Calculated properties

We ran DFT (PBEsol) on monoclinic zinc tungsten oxide (+1% uniaxial strain along [001]) and found that its mean atomic volume is 11 Å³ per atom. When unstrained ZnWO4 (P2/c) is measured, the volume is 11.03 Å³/atom (diffraction).
We ran SOGGA on Na₂GeN₂ (I4/mmm) (+1.5% biaxial strain in the (100) plane) and found that its mean atomic volume is 16 Å³ per atom.